Crystal & Symmetry & System & Theory & Remark & Result & observed \\
\hline
Hf$_{2}$Tl$_{3}$C (hafnium thallium carbide) & P$\bar{3}$m1 & - & r²SCAN+rVV10 & - & average volume per atom 20.9 Å³ per atom & - \\
GaBP$_{2}$ & P$\bar{4}$m2 & - & PET-MAD-S 1.6 (machine-learned potential) & without LO-TO splitting & maximum zone-center phonon frequency (no LO-TO splitting) 688 cm-1 & - \\
KAlPo2 & I4/mcm & - & r²SCAN+rVV10 & - & static ε$_{r}$ 10.0 & - \\
c-silicon & - & - & PBE & without LO-TO splitting & maximum zone-center phonon frequency (no LO-TO splitting) 502 cm-1 & highest zone-centre phonon = 521 cm⁻¹ (diamond, Raman scattering) \\
L12 LaPb3 & Pm-3m & - & PBE & - & theoretical density 10.24 g/cm^3; energy above the convex hull of competing phases -18 meV per atom; atomization energy per atom 3.71 eV/atom; density of states at the Fermi level 0.79 per eV per atom & - \\
K$_{4}$BeSb$_{2}$ (potassium beryllium antimonide) & R$\bar{3}$m & - & HSE06 & - & calculated E$_{gap}$ 1.69 eV & - \\
Cs2TlInF6 & Fm-3m & - & PBE0 & - & calculated E$_{g}$ (direct) 6.73 eV; theoretical density 5.33 g/cm^3; energy above the convex hull of competing phases -10 meV per atom & - \\
Co$_{2}$Mn$_{3}$S$_{4}$Br$_{2}$ & P$\bar{4}$m2 & - & r²SCAN+rVV10 & - & largest atomic magnetic moment 4.13 μ_B; magnetization 0.00 T; energy of the lowest non-ferromagnetic order relative to the ferromagnetic state -200 meV per magnetic atom & - \\
Cs$_{2}$Hg$_{2}$ZnPo$_{4}$ & C222 & - & r²SCAN+rVV10 & - & theoretical density 7.40 g/cm^3; energy above the convex hull of competing phases 21 meV per atom; atomization energy per atom 2.13 eV/atom & - \\
ZnTe grown at 600 °C (anion share 0.3) with P at a doping level of 10^19.42 cm⁻³ & - & - & VASP (PBEsol) & - & common logarithm of the number of holes per cubic centimeter 19.42; acceptor energy level 0.0447 eV; supersaturation in energy terms -0.0963 eV & - \\
intermetallic Au$_{2}$Bi & P6$_{3}$/mmc & external pressure of 1 GPa & SevenNet-0 (machine-learned potential) & - & average volume per atom 22.3 Å³ per atom & Au2Bi (Fd-3m) at ambient pressure: volume = 20.87 Å³/atom (diffraction) \\
AlNiBN & P4/nmm & - & PBEsol & - & theoretical density 4.983 g/cm^3; average nearest-neighbor distance 1.676 Å; a-axis length 3.368 Å; length of lattice vector c 6.493 Å; average nearest-neighbor distance at the 13-coordinate Al site 2.479 Å & - \\
intermetallic RbBi$_{2}$ & Fd$\bar{3}$m & - & r²SCAN+rVV10 & - & magnetic moment per atom 0.00 μ_B/atom & - \\
ScGaAlN$_{3}$ (scandium gallium aluminum nitride) & I4mm & - & PBEsol & doubtful & electron band mass 0.24 m_e & - \\
Mn$_{2}$Rh$_{3}$Ge (manganese rhodium germanide) & Immm & - & r²SCAN+rVV10 & - & magnetic moment per atom 1.52 μ_B/atom & - \\
SrOsPH & P4/nmm & - & r²SCAN+rVV10 & - & calculated E$_{gap}$ 0.00 eV & - \\
TiSiC$_{2}$ & P3m1 & - & TPSS & - & calculated minimum vertical band gap 1.087 eV & - \\
Ti$_{3}$NiB$_{2}$ (titanium nickel boride) & Amm2 & - & r2SCAN & - & magnetic moment per atom 0.00 μ_B/atom & - \\
BaSr & Pm-3m & - & PBE+D3 & doubtful: it includes the strain energy of another functional's geometry & mixing enthalpy (reference states: Ba and Sr, both in space group Im$\bar{3}$m) 5.444 meV per atom & - \\
CuZrCl$_{6}$ (copper zirconium chloride) & C2 & - & r²SCAN+rVV10 & - & magnetic moment per atom 0.00 μ_B/atom & - \\
Mg2FeCo3 & P63/mmc & - & PBE & - & theoretical density 5.79 g/cm^3; energy above the convex hull of competing phases 13 meV per atom; atomization energy per atom 3.85 eV/atom; density of states at the Fermi level 0.93 per eV per atom & - \\
YFe(BO$_{3}$)$_{2}$ & P$\bar{3}$1c & - & r²SCAN+U & - & average volume per atom 10.4 Å³ per atom & - \\
(001)-oriented intermetallic Ni$_{3}$Bi$_{4}$ surface & C2/m & 16.6 Å thick film & PBE & - & E$_{vac}$ − E$_{F}$ 4.11 eV & - \\
S–Ge pair in 3 µm thick Si doped to 1.2 × 10¹⁵ cm⁻³ & - & - & VASP (PBE, one k-point) & - & first defect level above the valence band maximum 0.369 eV; position of the last level below the conduction band minimum (CBM) 0.447 eV & - \\